DFT results

- CdCl2-type NiCl2: MACE-MPA-0+D3(BJ) (machine-learned potential) average volume per atom 20.8 Å^3/atom [experimental value: volume 20.31 Å³/atom (diffraction)]
- AlSb (F-43m), under biaxial strain of +4.5% in the (001) plane: GGA-PBEsol longitudinal wave velocity of the polycrystalline aggregate 4.452 km s⁻¹, shear sound speed (polycrystalline) 2.603 km s⁻¹, Debye temperature from elastic constants 275.6 K [experimental value: unstrained AlSb (F-43m): longitudinal speed of sound 4.91 km/s, transverse speed of sound 2.84 km/s; unstrained AlSb (zincblende, F-43m): Debye temperature 292 K (300 K)]
- PdBF7 (P21): r2SCAN meta-GGA formation energy per atom -2.04 eV atom⁻¹
- CsCu(OH)2 (P21/c): r2SCAN+rVV10 D_calc 4.08 g/cm^3, E_compound − E_competing phases 60 meV atom⁻¹, cohesive energy (E_coh) 3.66 eV atom⁻¹
- AlSiCN (P3m1): PBEsol, Reuss's bound at 300 K BR (300 K, PBEsol) 203.1 GPa
- Mg(ClO4)2 (P-3): vdW-DF-cx average volume per atom 13.8 Å^3/atom [experimental value: Mg(ClO4)2 (P21/c): volume 12.82 Å³/atom (296 K, diffraction)]
- HfMnPt2 (Fm-3m): r2SCAN meta-GGA largest site-resolved magnetic moment 4.24 Bohr magnetons, net magnetization 0.81 T, magnitude of the spin polarisation of the Fermi-level density of states 15 %, E(lowest non-FM order) − E(FM) 8 meV per magnetic atom
- Mn3AsBr3 (Pm-3m): r2SCAN+U largest site-resolved magnetic moment 4.53 Bohr magnetons, net magnetization 0.00 T, E(lowest non-FM order) − E(FM) -32.8 meV per magnetic atom